## HgCd$_{2}$S$_{3}$ (mercury cadmium sulfide) (space group No. 9)
r2SCAN+rVV10 results
isochoric heat capacity (50 K): 57.6 J/(mol K)
isochoric heat capacity (100 K): 93.6 J/(mol K)
isochoric heat capacity (200 K): 128.4 J/(mol K)
isochoric heat capacity (298 K): 139.2 J/(mol K)
isochoric heat capacity (600 K): 147.0 J/(mol K)
isochoric heat capacity (1000 K): 148.8 J/(mol K)

## ZnAg$_{2}$SiO$_{4}$ (space group No. 82)
DFT-r2SCAN results
isochoric heat capacity (50 K): 51.2 J/(mol K)
isochoric heat capacity (100 K): 85.6 J/(mol K)
isochoric heat capacity (200 K): 128.8 J/(mol K)
isochoric heat capacity (298 K): 152.8 J/(mol K)
isochoric heat capacity (600 K): 183.2 J/(mol K)
isochoric heat capacity (1000 K): 192.8 J/(mol K)

## YbHg3 (space group P63/mmc)
DFT-r2SCAN results
isochoric heat capacity (50 K): 78.0 J/(mol K)
isochoric heat capacity (100 K): 93.6 J/(mol K)
isochoric heat capacity (200 K): 98.0 J/(mol K)
isochoric heat capacity (298 K): 99.2 J/(mol K)
isochoric heat capacity (600 K): 99.6 J/(mol K)
isochoric heat capacity (1000 K): 99.6 J/(mol K)

## Sr$_{2}$SiTe$_{2}$S$_{2}$ (space group No. 11)
r2SCAN+rVV10 results
isochoric heat capacity (50 K): 70.0 J/(mol K)
isochoric heat capacity (100 K): 114.8 J/(mol K)
isochoric heat capacity (200 K): 148.4 J/(mol K)
isochoric heat capacity (298 K): 161.0 J/(mol K)
isochoric heat capacity (600 K): 170.8 J/(mol K)
isochoric heat capacity (1000 K): 172.9 J/(mol K)

## Ca3Ta2O8 (space group C2/c)
DFT-r2SCAN results
isochoric heat capacity (50 K): 42 J/(mol K)
isochoric heat capacity (100 K): 108 J/(mol K)
isochoric heat capacity (200 K): 202 J/(mol K)
isochoric heat capacity (298 K): 251 J/(mol K)
isochoric heat capacity (600 K): 302 J/(mol K)
isochoric heat capacity (1000 K): 316 J/(mol K)

## ordered Mg$_{0.5}$Cd$_{0.5}$Te (space group No. 122)
r2SCAN+rVV10 results
isochoric heat capacity (50 K): 22.6 J/(mol K)
isochoric heat capacity (100 K): 36.4 J/(mol K)
isochoric heat capacity (200 K): 45.4 J/(mol K)
isochoric heat capacity (298 K): 47.8 J/(mol K)
isochoric heat capacity (600 K): 49.4 J/(mol K)
isochoric heat capacity (1000 K): 49.6 J/(mol K)

## ScPSe2S2 (space group P-1)
r2SCAN+rVV10 results
isochoric heat capacity (50 K): 37.2 J/(mol K)
isochoric heat capacity (100 K): 77.4 J/(mol K)
isochoric heat capacity (200 K): 116.4 J/(mol K)
isochoric heat capacity (298 K): 132.0 J/(mol K)
isochoric heat capacity (600 K): 144.6 J/(mol K)
isochoric heat capacity (1000 K): 147.6 J/(mol K)

## Y$_{4}$CaSi$_{3}$O$_{13}$ (space group No. 173)
DFT-r2SCAN results
isochoric heat capacity (50 K): 52 J/(mol K)
isochoric heat capacity (100 K): 153 J/(mol K)
isochoric heat capacity (200 K): 294 J/(mol K)
isochoric heat capacity (298 K): 372 J/(mol K)
isochoric heat capacity (600 K): 468 J/(mol K)
isochoric heat capacity (1000 K): 502 J/(mol K)

## PbCl2-type thorium disulphide (ThS2)
DFT-r2SCAN results
isochoric heat capacity (50 K): 20.4 J/(mol K)
isochoric heat capacity (100 K): 43.2 J/(mol K)
isochoric heat capacity (200 K): 63.3 J/(mol K)
isochoric heat capacity (298 K): 69.0 J/(mol K)
isochoric heat capacity (600 K): 73.2 J/(mol K)
isochoric heat capacity (1000 K): 74.4 J/(mol K)
experiment: heat capacity = 16.8 cal/(mol K) (298 K, slightly extrapolated from data at 53-279 K, low-temperature calorimetry)

## YPt$_{5}$Al$_{2}$ intermetallic (space group No. 139)
DFT-r2SCAN results
isochoric heat capacity (50 K): 71.2 J/(mol K)
isochoric heat capacity (100 K): 131.2 J/(mol K)
isochoric heat capacity (200 K): 174.4 J/(mol K)
isochoric heat capacity (298 K): 187.2 J/(mol K)
isochoric heat capacity (600 K): 196.0 J/(mol K)
isochoric heat capacity (1000 K): 198.4 J/(mol K)

## CrNbS$_{5}$ (chromium niobium sulfide) (space group No. 11)
r2SCAN+rVV10 results
isochoric heat capacity (50 K): 23.8 J/(mol K)
isochoric heat capacity (100 K): 72.8 J/(mol K)
isochoric heat capacity (200 K): 131.6 J/(mol K)
isochoric heat capacity (298 K): 152.6 J/(mol K)
isochoric heat capacity (600 K): 168.7 J/(mol K)
isochoric heat capacity (1000 K): 172.2 J/(mol K)

## HfTe5 (space group Cmcm)
r2SCAN+rVV10 results
isochoric heat capacity (50 K): 78.0 J/(mol K)
isochoric heat capacity (100 K): 122.4 J/(mol K)
isochoric heat capacity (200 K): 141.6 J/(mol K)
isochoric heat capacity (298 K): 145.8 J/(mol K)
isochoric heat capacity (600 K): 148.8 J/(mol K)
isochoric heat capacity (1000 K): 149.4 J/(mol K)

## Cu$_{5}$Bi$_{2}$B$_{4}$O$_{14}$ (space group No. 2)
DFT-r2SCAN results
isochoric heat capacity (50 K): 88 J/(mol K)
isochoric heat capacity (100 K): 192 J/(mol K)
isochoric heat capacity (200 K): 335 J/(mol K)
isochoric heat capacity (298 K): 422 J/(mol K)
isochoric heat capacity (600 K): 542 J/(mol K)
isochoric heat capacity (1000 K): 590 J/(mol K)

## CaMg$_{2}$Ti$_{2}$O$_{7}$ (calcium magnesium titanium oxide) (space group No. 36)
DFT-r2SCAN results
isochoric heat capacity (50 K): 18 J/(mol K)
isochoric heat capacity (100 K): 74 J/(mol K)
isochoric heat capacity (200 K): 175 J/(mol K)
isochoric heat capacity (298 K): 227 J/(mol K)
isochoric heat capacity (600 K): 277 J/(mol K)
isochoric heat capacity (1000 K): 290 J/(mol K)

## stannite GaZn$_{2}$CuSe$_{4}$
DFT-r2SCAN results
isochoric heat capacity (50 K): 65.6 J/(mol K)
isochoric heat capacity (100 K): 132.0 J/(mol K)
isochoric heat capacity (200 K): 177.6 J/(mol K)
isochoric heat capacity (298 K): 188.8 J/(mol K)
isochoric heat capacity (600 K): 196.8 J/(mol K)
isochoric heat capacity (1000 K): 198.4 J/(mol K)

## YMnGe (yttrium manganese germanide) (space group No. 62)
DFT-r2SCAN results
isochoric heat capacity (50 K): 21.3 J/(mol K)
isochoric heat capacity (100 K): 50.4 J/(mol K)
isochoric heat capacity (200 K): 67.2 J/(mol K)
isochoric heat capacity (298 K): 71.4 J/(mol K)
isochoric heat capacity (600 K): 73.8 J/(mol K)
isochoric heat capacity (1000 K): 74.4 J/(mol K)

## vacancy-ordered double perovskite cesium hexachlorotellurate(IV) (Cs2TeCl6)
r2SCAN+rVV10 results
isochoric heat capacity (50 K): 111.6 J/(mol K)
isochoric heat capacity (100 K): 171.0 J/(mol K)
isochoric heat capacity (200 K): 207.0 J/(mol K)
isochoric heat capacity (298 K): 216.0 J/(mol K)
isochoric heat capacity (600 K): 222.3 J/(mol K)
isochoric heat capacity (1000 K): 224.1 J/(mol K)

## TlMnF4 (space group C2/c)
r2SCAN+U results
isochoric heat capacity (50 K): 43.8 J/(mol K)
isochoric heat capacity (100 K): 78.0 J/(mol K)
isochoric heat capacity (200 K): 114.0 J/(mol K)
isochoric heat capacity (298 K): 129.6 J/(mol K)
isochoric heat capacity (600 K): 144.0 J/(mol K)
isochoric heat capacity (1000 K): 147.6 J/(mol K)

## Mg$_{2}$ZnSb$_{2}$ (magnesium zinc antimonide) (space group No. 72)
DFT-r2SCAN results
isochoric heat capacity (50 K): 51.0 J/(mol K)
isochoric heat capacity (100 K): 92.0 J/(mol K)
isochoric heat capacity (200 K): 114.5 J/(mol K)
isochoric heat capacity (298 K): 120.0 J/(mol K)
isochoric heat capacity (600 K): 123.5 J/(mol K)
isochoric heat capacity (1000 K): 124.5 J/(mol K)

## AgAlSnSe$_{4}$ (silver aluminum tin selenide) (space group No. 82)
r2SCAN+rVV10 results
isochoric heat capacity (50 K): 68.6 J/(mol K)
isochoric heat capacity (100 K): 116.2 J/(mol K)
isochoric heat capacity (200 K): 152.6 J/(mol K)
isochoric heat capacity (298 K): 163.8 J/(mol K)
isochoric heat capacity (600 K): 171.5 J/(mol K)
isochoric heat capacity (1000 K): 173.6 J/(mol K)

## PdTiO4 (space group Cmmm)
DFT-r2SCAN results
isochoric heat capacity (50 K): 9.6 J/(mol K)
isochoric heat capacity (100 K): 36.6 J/(mol K)
isochoric heat capacity (200 K): 82.8 J/(mol K)
isochoric heat capacity (298 K): 109.2 J/(mol K)
isochoric heat capacity (600 K): 136.8 J/(mol K)
isochoric heat capacity (1000 K): 144.6 J/(mol K)

## O3-lithium cobalt dioxide (LiCoO2)
r2SCAN+U results
isochoric heat capacity (50 K): 2.4 J/(mol K)
isochoric heat capacity (100 K): 14.8 J/(mol K)
isochoric heat capacity (200 K): 48.4 J/(mol K)
isochoric heat capacity (298 K): 69.2 J/(mol K)
isochoric heat capacity (600 K): 90.4 J/(mol K)
isochoric heat capacity (1000 K): 96.4 J/(mol K)
experiment: heat capacity = 71.56 J/(mol K) (298.15 K, adiabatic calorimetry)

## cubic cesium cadmium trichloride (CsCdCl3)
r2SCAN+rVV10 results
isochoric heat capacity (50 K): 65.0 J/(mol K)
isochoric heat capacity (100 K): 98.0 J/(mol K)
isochoric heat capacity (200 K): 116.0 J/(mol K)
isochoric heat capacity (298 K): 120.5 J/(mol K)
isochoric heat capacity (600 K): 123.5 J/(mol K)
isochoric heat capacity (1000 K): 124.5 J/(mol K)

## Tb$_{2}$Pd$_{2}$Pb intermetallic (space group No. 127)
DFT-r2SCAN results
isochoric heat capacity (50 K): 74.0 J/(mol K)
isochoric heat capacity (100 K): 107.5 J/(mol K)
isochoric heat capacity (200 K): 120.0 J/(mol K)
isochoric heat capacity (298 K): 122.5 J/(mol K)
isochoric heat capacity (600 K): 124.0 J/(mol K)
isochoric heat capacity (1000 K): 124.5 J/(mol K)

## Se2S (space group P21)
r2SCAN+rVV10 results
isochoric heat capacity (50 K): 29.1 J/(mol K)
isochoric heat capacity (100 K): 48.6 J/(mol K)
isochoric heat capacity (200 K): 64.5 J/(mol K)
isochoric heat capacity (298 K): 69.6 J/(mol K)
isochoric heat capacity (600 K): 73.5 J/(mol K)
isochoric heat capacity (1000 K): 74.4 J/(mol K)

## SrAgF$_{5}$ (strontium silver fluoride) (space group No. 15)
DFT-r2SCAN results
isochoric heat capacity (50 K): 45.5 J/(mol K)
isochoric heat capacity (100 K): 93.1 J/(mol K)
isochoric heat capacity (200 K): 137.9 J/(mol K)
isochoric heat capacity (298 K): 154.7 J/(mol K)
isochoric heat capacity (600 K): 169.4 J/(mol K)
isochoric heat capacity (1000 K): 172.9 J/(mol K)

## Ba2CaCr2O6 (space group I4/mmm)
r2SCAN+U results
isochoric heat capacity (50 K): 35 J/(mol K)
isochoric heat capacity (100 K): 102 J/(mol K)
isochoric heat capacity (200 K): 188 J/(mol K)
isochoric heat capacity (298 K): 227 J/(mol K)
isochoric heat capacity (600 K): 261 J/(mol K)
isochoric heat capacity (1000 K): 270 J/(mol K)

## BaCaZnSb$_{2}$ (barium calcium zinc antimonide) (space group No. 36)
r2SCAN+rVV10 results
isochoric heat capacity (50 K): 58.5 J/(mol K)
isochoric heat capacity (100 K): 98.0 J/(mol K)
isochoric heat capacity (200 K): 117.0 J/(mol K)
isochoric heat capacity (298 K): 121.0 J/(mol K)
isochoric heat capacity (600 K): 124.0 J/(mol K)
isochoric heat capacity (1000 K): 124.5 J/(mol K)

## C$_{14}$H$_{24}$Cl$_{12}$MnN$_{8}$Nb$_{6}$ (space group No. 225)
r2SCAN+rVV10 results
isochoric heat capacity (50 K): 195 J/(mol K)
isochoric heat capacity (100 K): 462 J/(mol K)
isochoric heat capacity (200 K): 760 J/(mol K)
isochoric heat capacity (298 K): 904 J/(mol K)
isochoric heat capacity (600 K): 1150 J/(mol K)
isochoric heat capacity (1000 K): 1332 J/(mol K)

## Bi$_{2}$Ni$_{4}$Zr$_{2}$HfSb$_{2}$ (space group No. 121)
DFT-r2SCAN results
isochoric heat capacity (50 K): 79 J/(mol K)
isochoric heat capacity (100 K): 179 J/(mol K)
isochoric heat capacity (200 K): 244 J/(mol K)
isochoric heat capacity (298 K): 260 J/(mol K)
isochoric heat capacity (600 K): 271 J/(mol K)
isochoric heat capacity (1000 K): 273 J/(mol K)

## Mn$_{3}$PS$_{8}$ (space group No. 166)
r2SCAN+rVV10 results
isochoric heat capacity (50 K): 31 J/(mol K)
isochoric heat capacity (100 K): 112 J/(mol K)
isochoric heat capacity (200 K): 221 J/(mol K)
isochoric heat capacity (298 K): 259 J/(mol K)
isochoric heat capacity (600 K): 289 J/(mol K)
isochoric heat capacity (1000 K): 295 J/(mol K)

## FeSeS (space group No. 31)
DFT-r2SCAN results
isochoric heat capacity (50 K): 6.0 J/(mol K)
isochoric heat capacity (100 K): 27.3 J/(mol K)
isochoric heat capacity (200 K): 54.9 J/(mol K)
isochoric heat capacity (298 K): 64.8 J/(mol K)
isochoric heat capacity (600 K): 72.0 J/(mol K)
isochoric heat capacity (1000 K): 73.8 J/(mol K)